Calculated properties

crystal  space group  system  method  volume [Å³/atom]  experiment
Cu1 Li2 S4 V1  P222  -  r2SCAN meta-GGA  23.1  -
B2 Ru5 W1 Zr2  P4/mbm  -  r2SCAN meta-GGA  13.6  -
C1 Si1 Y3  Pm-3m  -  DFT (PBEsol)  21.4  -
K1 P2 S7 V1  C2  -  r2SCAN meta-GGA  24.3  volume 23.32 Å³/atom (diffraction)
Ge1 N2 S1 Zr4  P-6m2  -  r2SCAN meta-GGA  15.4  -
Au1 Rh1 Ti1  C2/c  -  SG4  15.2  -
cubic Laves phase LaRh2  -  -  RPBE  19.5  volume 18.63 Å³/atom (diffraction)
Cs1 F6 Ni1 Sc1  Imma  -  r²SCAN+U  16.5  -
Ce2 N4 Pu1 Zr1  P2/m  -  r2SCAN meta-GGA  14.8  -
As2 Bi8 Si40 W29  P4/mmm  -  r2SCAN meta-GGA  15.8  -
Ca2 La1 Se6 Ta1  R-3  -  r2SCAN meta-GGA  28.8  -
Mn3 Ru1 Ti4  Pmmm  -0.8% biaxial strain in the (001) plane  DFT (PBEsol)  13.0  -